DFT results

rhombohedral Mg2Rh3Sb2(10-11) in R3m, outermost layer half a layer of Mg, subsurface Rh, Sb, Rh, Mg and Rh by r2SCAN → work function 3.96 eV
tetragonal PbTiO3 (100) deposited on Bi2GeTe4 (0001) by r2SCAN+rVV10 with HSE06 band edges → valence offset (film less substrate) -0.74 eV
rhombohedral GeO2 in R-3m, without spin polarization by r2SCAN+rVV10 → theoretical least direct gap 4.06 eV; vs measured: GeO2 (rutile, P42/mnm): band gap = 4.68 eV (10 K, optical absorption)
a-GaO (atomic ratio Ga:O = 40:60) by r2SCAN+rVV10 (remark: a learned potential made the glass; this method failed its lab check; its conductivities tend to be low) → Allen-Feldman thermal conductivity (100 K) 0.498 W/(m K), Allen-Feldman thermal conductivity (150 K) 0.674 W/(m K), Allen-Feldman thermal conductivity (200 K) 0.792 W/(m K), Allen-Feldman thermal conductivity (250 K) 0.873 W/(m K), Allen-Feldman thermal conductivity (400 K) 1.00 W/(m K), Allen-Feldman thermal conductivity (500 K) 1.04 W/(m K)
monoclinic CaAgZn11 in C2/m by r2SCAN → theoretical band gap 0.00 eV
HfB2 (0001)/Mg2V2O7 (001) interface by r2SCAN+rVV10 with HSE06 band edges (remark: this method failed a lab check: a barrier's change between two metals on one substrate) → electron barrier 0.34 eV, hole barrier 3.88 eV
Sr2ZrRuO6 in Fm-3m by HSE06 → theoretical band gap 0.80 eV
tetragonal ZnGaAlSe4 in I-4, n-type conduction by r2SCAN + SOC → Seebeck coefficient at 900 K (doping 1e+18 per cm³) -464 μV/K, Seebeck coefficient at 900 K (doping 1e+19 per cm³) -275 μV/K, Seebeck coefficient at 900 K (doping 1e+20 per cm³) -150 μV/K
trigonal Sr3Te2S in P-3m1 by r2SCAN and r2SCAN+rVV10 → static permittivity 10.6
orthorhombic TaCr2B4 in Immm by r2SCAN → elastic constant (C44) 223 GPa, elastic constant (C55) 228 GPa, elastic constant (C66) 266 GPa
orthorhombic InAlSeS2 in Cmc21, n-type conduction by HSE06 + SOC → Seebeck coefficient at 600 K (doping 1e+18 per cm³) -430 μV/K, Seebeck coefficient at 600 K (doping 1e+19 per cm³) -240 μV/K, Seebeck coefficient at 600 K (doping 1e+20 per cm³) -108 μV/K, Seebeck coefficient at 600 K (doping 1e+21 per cm³) -75 μV/K
monoclinic SrCu2(SeO3)2Cl2(101) in P21, outermost layer Cl, subsurface CuCl, SeO and SrO, from the bulk band edges by r2SCAN → surface electron affinity 5.88 eV
trigonal AlSi2C2N in P3m1, temperature: 300, grain: 20 by Boltzmann equation in r2SCAN → mean lattice thermal conductivity at 300 K by the Boltzmann equation in r2SCAN 237.60 W/(m K), lattice thermal conductivity in its worst direction at 300 K by the Boltzmann equation in r2SCAN 174.81 W/(m K), ratio of the best direction's lattice thermal conductivity to the worst's at 300 K by the Boltzmann equation in r2SCAN 1.54, mean width of the phonons, as a share of their frequency, at 300 K by the Boltzmann equation in r2SCAN 0.16 %, share of the lattice thermal conductivity that is tunnelling between modes at 300 K by the Boltzmann equation in r2SCAN 0.31 %, mean lattice thermal conductivity in r2SCAN at 300 K in grains of 20 nm 29.25 W/(m K)
cubic LiHfPtAl in F-43m by r2SCAN → mean electron mass 1.66 m_e
orthorhombic BaFe2(P2O7)F2 in Pmmn by r2SCAN+U → Neel temperature 5.9 K, mean field temperature 11 K, Curie Weiss temperature 1.9 K, magnon bandwidth 2.2 meV, fastest magnon speed 0.47 km/s, slowest magnon speed 0.07 km/s
hexagonal Y(OH)3 in P63/m by r2SCAN → vibrational free energy (50 K) 165 meV/atom, vibrational free energy (100 K) 164 meV/atom, vibrational free energy (200 K) 158 meV/atom, vibrational free energy (298 K) 146 meV/atom, vibrational free energy (600 K) 80 meV/atom, vibrational free energy (1000 K) -54 meV/atom
ScPdSb (110)/SrTiO3 (110) by r2SCAN+rVV10 → work of separation 1.66 J/m², shortest distance across 1.98 Å, interface dipole 0.281 eV
rhombohedral Ga4NP2Bi in R3m by LDA → volume 19.8 Å³/atom
tetragonal ZnIn2Se4 in P-42m, (001) biaxial strain, ε = -2% by PBEsol → lowest optical phonon at the zone centre (negative if imaginary) 52.82 cm⁻¹
orthorhombic Hf3Nb3Al2 in Pmmm by r2SCAN → interband ε2 (3 eV) 19, interband ε2 (5 eV) 8.0
tetragonal Sc12TiIn3 in P4/mmm by r2SCAN (remark: metallic, and in good metals electrons carry most of the heat) → bulk over shear modulus 1.62, longitudinal sound speed 5.31 km/s, transverse sound speed 3.09 km/s, mean sound speed 3.43 km/s, Debye temperature 358 K, minimum lattice thermal conductivity 0.79 W/(m K)
LiNd(SeO4)2 in P-1 by r2SCAN → bulk modulus 55 GPa
monoclinic RaTi2O5 in C2 by Boltzmann equation in r2SCAN → mean width of the phonons, as a share of their frequency, at 300 K by the Boltzmann equation in r2SCAN 8.04 %
hexagonal BaAl(BO3)F2 in P-62c, Al vacancy (V(Al)) by r2SCAN with HSE06 band edges → zero phonon line (electron capture at charge -2) 4.89 eV, relaxation energy (electron capture at charge -2) 1.33 eV, mean phonon energy (electron capture at charge -2) 86 meV, emission peak if radiative (electron capture at charge -2) 3.56 eV, emission width at 300 K (electron capture at charge -2) 0.83 eV
tetragonal TiNi4Pt3 in I4/mmm by r2SCAN → colour CIELAB (L*) 85, colour CIELAB (a*) 2, colour CIELAB (b*) -1, colour CIELAB (C*) 3
trigonal Y3As2S in P-3m1 by r2SCAN → nearest neighbours (Y–As) 2.84 Å, nearest neighbours (Y–S) 2.86 Å
monoclinic Li2PdO3(131) in C2/m by r2SCAN → surface energy 1.30 J/m2
triclinic Rh2CuAgAl8 in P-1, neutral O interstitial (O(i)), 24-site supercell, all Δμ = 0 relative to the elemental phases by PBEsol → defect formation energy -2.86 eV
tetragonal PbZrO3 in I4/mcm by r2SCAN → mean electronic permittivity 6.03; vs measured: PbZrO3 (Pbam): electronic permittivity = 4.8
orthorhombic SrMnRhAs2 in F222 by LDA → density of states within about 0.4 eV of the Fermi level 0.637 states/eV per atom, largest spin moment on one atom 1.726 μB
monoclinic Ba6BiB3S12 in P21/c by vdW-DF3-opt2 → lattice constant a 12.834 Å, lattice constant b 21.031 Å, lattice constant c 8.302 Å, cell angle β 101.42 degrees
Cs2TlIF2 in P4/mmm by HSE06 → theoretical band gap 2.78 eV